Gd3Au3Bi4 (space group I-43d), Sb substituting for Bi, 1 in 16 | hybrid DFT (HSE06) (remark: doubtful: the k-points may have missed a band edge, or a crossing of bands) | theoretical width of the largest electronic gap close to E_F: 0.630 eV | theoretical E_LUMO − E_HOMO: 0.630 eV
monoclinic zirconium trisulfide (space group P2₁/m) | r²SCAN0 | theoretical width of the largest electronic gap close to E_F: 2.894 eV | theoretical E_LUMO − E_HOMO: 2.894 eV [measured: optical gap 2.2 eV (ZrSe3 type, optical absorption)]
chalcopyrite magnesium silicon phosphide (space group I4̄2d) | vdW-DF2 | theoretical width of the largest electronic gap close to E_F: 1.645 eV | theoretical E_LUMO − E_HOMO: 1.645 eV [measured: band gap 2.34 eV (chalcopyrite, UV-vis-NIR transmittance)]
tetragonal InAl₂As₂Sb (space group I4̄m2), germanium incorporated on the arsenic sublattice, 1 in 10 | OFR2 | theoretical width of the largest electronic gap close to E_F: 0.812 eV | theoretical E_LUMO − E_HOMO: 0.000 eV
1T-TiS2 (space group P-3m1), Si substituting for Ti, 1 in 9 | HSE06+D3(BJ) | theoretical width of the largest electronic gap close to E_F: 0.339 eV | theoretical E_LUMO − E_HOMO: 0.339 eV [measured: TiS2 (P-3m1): band gap 0.3 eV (give or take 0.1, an indirect gap, at an unstated temperature, by angle-resolved photoemission, on a nearly stoichiometric sample)]
Pb7Se2Te5 (space group P-1), Sn substituting for Pb (site 1 of 4), 1 in 14 | DD-r²SCANH | theoretical width of the largest electronic gap close to E_F: 0.893 eV | theoretical E_LUMO − E_HOMO: 0.893 eV
monoclinic H₄MnO₂Br₂ (space group C2/m) | DFT (r2SCAN) (remark: not the ground state) | theoretical width of the largest electronic gap close to E_F: 2.785 eV | theoretical E_LUMO − E_HOMO: 2.785 eV
Sb₂AsS₂, neutral sulfur-on-antimony antisite (3-fold site) in a sheet, 30-atom cell | hybrid DFT (HSE06) | theoretical width of the largest electronic gap close to E_F: 1.669 eV | theoretical E_LUMO − E_HOMO: 0.000 eV